Calculated properties

| crystal | space group | case | measured | functional | computed band gap Eg [eV] |
|---|---|---|---|---|---|
| Ca4H6O | P42/nmc | - | - | HSE06 | 4.18 |
| Ga7BN8 | Cm | - | - | HSE06 | 3.40 |
| KMnP4O12 | C2/m, #12 | - | - | r2SCAN+U | 1.97 |
| V2ReAl | P42/mmc | - | - | r2SCAN | 0.00 |
| Cs2Rb2OIBr | I4mm, #107 | - | - | PBEsol | 1.17 |
| MgAuGa | F-43m | - | - | optB88-vdW | 0.00 |
| YRh4Bi | F-43m, #216 | - | - | r2SCAN | 0.00 |
| ZnSnSbAs | I212121 | - | - | HSE06 | 0.32 |
| CsCuS2 | Cmcm, #63 | - | - | HSE06 | 1.74 |
| tetragonal scheelite BiVO4 | - | - | - | an optimally tuned hybrid with spin-orbit coupling | 3.18 |
| BaPdZrSe3 | P2_1/m, #11 | - | - | HSE06 | 0.21 |
| C2N2Te2 | P212121 | at 2 GPa | - | HSE06+D3 | 2.82 |
| SiSF8 | R3, #146 | - | - | HSE06 | 7.63 |
| RbH3Cl4 | R-3c, #167 | - | - | HSE06 | 7.01 |
| FrAlS2 | C2/c, #15 | - | - | HSE06 | 4.32 |
| Sc2GaAlN4 | P3m1, #156 | - | - | LAK | 3.49 |
| LaBi3Ge3Se9S3 | R3c, #161 | - | - | r2SCAN | 1.50 |
| NbAs2 | C2/m, #12 | +2.4% equibiaxial strain in (001), other strain components zero | unstrained NbAs2 (C2/m): band gap = 0 eV (a metal, no gap) | LDA | 0.00 |
| FrCmCl4 | P-1, #2 | - | - | r2SCAN+rVV10 | 4.12 |
| tetragonal BaWO4 | - | - | - | revPBE | 4.76 |
| Ti3Te | Pm-3m | (111) surface, 9.4 Å film | - | HSE06 | 0.00 |
| NaInSnSe4 | I-4, #82 | - | - | HSE06 | 2.47 |
| La3Mg7Ga4 | C2/m | - | - | r2SCAN | 0.00 |
| CsRbLi4BiSb | Pmm2, #25 | at 2 GPa | - | HSE06 | 1.24 |
| Ca2RuZnO6 | I4/m, #87 | - | - | optB86b-vdW | 0.00 |
| YGaSnSi | P4/mmm, #123 | in the YGaSiGe lattice | - | HSE06 | 0.00 |
| K3BiPu3Se8 | R-3m, #166 | - | - | HSE06 | 0.00 |
| MgMo2O2(PO4)2 | P1, #1 | - | - | r2SCAN+U | 1.75 |
| WMoCo2 | Cmmm, #65 | in the TaMoCo2 lattice | - | PBEsol | 0.00 |
| AlBN2 | Pm, #6 | (100) plane strained biaxially by -1.5% | - | HSEsol | 2.54 |
| BiInRuO6 | P-31c, #163 | - | - | HSE06 | 0.00 |
| CsKRuI6 | F-43m, #216 | (1,1) superlattice | - | PBEsol | 0.00 |